Calculated properties

Task: estimate the revPBE0 result for LiSbSe2 (R-3m).
Answer: atomic volume 23 Å^3/atom

Q: What does r2SCAN+rVV10 give for Ca₅As₄P₄ (C2/m)?
A: The atomic volume is 24 Å^3/atom.

Q: What does r2SCAN give for RbKTl2O2 (Cm)?
A: The atomic volume is 25 Å^3/atom.

Q: What does r2SCAN+D3(BJ) give for TaNbSe₂S₂ (Cm) (superlattice, 1/1 stacking)?
A: The atomic volume is 21 Å^3/atom.

Q: What does WC give for Al₄PAs₃ (R3m) (under biaxial strain of +2% in the (0001) plane)?
A: The atomic volume is 23 Å^3/atom.

Q: What does SevenNet-l3i5 (machine-learned potential) give for LaRuRhPt₃ (Imma)?
A: The atomic volume is 19 Å^3/atom.

Q: What does LDA give for Sr3Ga2S6 (I4/mmm)?
A: The atomic volume is 23 Å^3/atom.

Task: estimate the r2SCAN+rVV10 result for Cs₂AcPaS₄ (P2/m).
Answer: atomic volume 32 Å^3/atom

Task: estimate the r2SCAN+rVV10 result for LaCuPI (R-3m).
Answer: atomic volume 26 Å^3/atom

Task: estimate the r2SCAN result for Mn₃Sn (Pmmn).
Answer: atomic volume 16 Å^3/atom
When Mn3Sn (P63/mmc) is measured, the volume is 15.77 Å³/atom (diffraction).

Task: estimate the SevenNet-0 (machine-learned potential) result for YSc₂In₃S₆ (C2/m).
Answer: atomic volume 24 Å^3/atom

Task: estimate the r2SCAN+rVV10 result for CaNi3ZnAl (P2/m) (-1% uniaxial strain along [100]).
Answer: atomic volume 15 Å^3/atom

Task: estimate the r2SCAN result for Y₂Ag (P4/mmm).
Answer: atomic volume 27 Å^3/atom

Task: estimate the LDA result for Mg₂ZrO₄ (Imma).
Answer: atomic volume 11 Å^3/atom

Q: What does SevenNet-l3i5+D3(BJ) (machine-learned potential) give for GeGaSbSe (P3m1)?
A: The atomic volume is 26 Å^3/atom.

Q: What does r2SCAN+rVV10 give for Ba8IrF2 (C2/m)?
A: The atomic volume is 48 Å^3/atom.

Q: What does r2SCAN give for Ca₂Rh₃Al (R3̄m)?
A: The atomic volume is 18 Å^3/atom.

Q: What does r2SCAN give for La12Co6Te (Im-3)?
A: The atomic volume is 28 Å^3/atom.

Q: What does PBEsol give for CuBe₂BS₄ (Pmn2₁)?
A: The atomic volume is 14 Å^3/atom.

Task: estimate the vdW-DF3-opt1 result for Pd₇Cd (Fm3̄m).
Answer: atomic volume 15 Å^3/atom

Task: estimate the r2SCAN result for KIrO₄ (I4₁/amd).
Answer: atomic volume 18 Å^3/atom

Q: What does SevenNet-l3i5 (machine-learned potential) give for Zr₂CrWN₄ (C2/m)?
A: The atomic volume is 11 Å^3/atom.

Task: estimate the PBEsol result for ZrRhAl₅ (P4/mmm).
Answer: atomic volume 17 Å^3/atom

Q: What does PBEsol give for Mg₃Y₂La (P4/mmm)?
A: The atomic volume is 28 Å^3/atom.